Calculated properties

* Sc2Zn2O5 in P-3m1, #164: PBEsol (remark: without LO-TO splitting) top optical phonon 575 cm-1
* Nd3NS3 in Pnma, #62: r²SCAN (remark: without LO-TO splitting) top optical phonon 568 cm-1
* Ba2Ta2Se2OF2 in I4/mmm: MACE-MPA-0 (machine-learned potential) (remark: without LO-TO splitting) top optical phonon 388 cm-1
* zirconium disilicide (ZrSi2) in Cmcm, #63, -3% biaxial strain in the (001) plane: HISS (remark: without LO-TO splitting) top optical phonon 472 cm-1
* ordered Cd0.2Zn0.8S0.6Te0.4 in R3m, #160, at 2 GPa: HSE12s (remark: without LO-TO splitting) top optical phonon 346 cm-1
* ScCuSe2 in C2/m, #12: PET-OMAD-S (machine-learned potential) (remark: without LO-TO splitting) top optical phonon 265 cm-1
* dimagnesium silicide (Mg2Si) in Fm-3m, #225, +2.4% uniaxial strain along [111], other dimensions held: r²SCAN (remark: without LO-TO splitting) top optical phonon 283 cm-1; vs experiment: unstrained Mg2Si (Fm-3m): highest zone-centre phonon = 266.9 cm⁻¹ (300 K, infrared-active TO mode)
* MgPd2Ag3 in P6/mmm, #191: HSEsol (remark: without LO-TO splitting) top optical phonon 289 cm-1
* ordered SnPbS0.5SeTe0.5 in Pmm2, #25: PET-MAD-S 1.6 (machine-learned potential) (remark: without LO-TO splitting) top optical phonon 201 cm-1
* BaAlCr2O8 in P1, #1: r2SCAN+U (remark: has imaginary modes; without LO-TO splitting) top optical phonon 987 cm-1
* Cs2SeCl4Br2 in I4/mmm, #139: PET-OMat-S+D3(BJ) (machine-learned potential) (remark: without LO-TO splitting) top optical phonon 256 cm-1
* ScIrRhGa in F-43m, #216, on the lattice of ScIrCoGa: MACE-MPA-0 (machine-learned potential) (remark: without LO-TO splitting) top optical phonon 281 cm-1
* CaFeV(P2O7)2 in P1: r2SCAN+U (remark: without LO-TO splitting) top optical phonon 1256 cm-1
* SmSI in R-3m, #166: r2SCAN+rVV10 (remark: without LO-TO splitting) top optical phonon 283 cm-1
* ordered LaAlTe0.5Se1.5 in Pm, #6: optPBE-vdW (remark: without LO-TO splitting) top optical phonon 300 cm-1
* CaNi3ZnAl in P2/m, -1.5% uniaxial strain along [100], other dimensions held: r²SCAN (remark: without LO-TO splitting) top optical phonon 379 cm-1